With r2SCAN+rVV10, we obtain for Cs2ScInI6 (space group P-3m1) a density of 4.12 g/cm³, an energy above competing phases of 52 meV/atom and a cohesive energy of 3.09 eV/atom.
Calculations on B11 AgTi with PET-OMAD-S (machine-learned potential) yield a volume of 16.5 Å³ per atom. As measured, AgTi (P4/mmm) has a volume of 17.17 Å³/atom (diffraction).
With RPBE, we obtain for the sodium lithium barium fluoride NaLi₂Ba₃F₉ (space group P6₃/mmc) (compare: mixture) a volume in RPBE of 15.01 Å³ per atom and a formation energy in RPBE of -3.291 eV per atom.
With DFT-PBE, we obtain for CdCSe3 (space group R-3c) (remark: without LO-TO splitting) a highest zone-center phonon frequency of 748 cm⁻¹.
With r2SCAN+U, we obtain for Cs₃NiO₄ (space group P-1) (remark: the magnetic order is undecided) a largest atomic moment of 0.81 μB, a magnetisation of 0.06 T and a lead of parallel spins over the best other order of 0.0 meV per magnetic atom.
Calculations on a (111)-oriented surface of diamond-cubic germanium (space group Fd-3m) (10.0 Å film, hydrogen-capped) with DFT-PBE yield a distance between the film's outermost nuclei other than H of 7.364 Å and a shortest distance between two atoms other than H of 2.482 Å.
Calculations on fcc gold with r2SCAN+rVV10 yield a theoretical band gap of 0.00 eV. Measurements on it find a band gap of 0 eV (a metal, no gap).
Calculations on intermetallic Sc₂Ru (space group I4/mcm) (no spin) with DFT-PBE yield a volume of 20.0 Å³ per atom.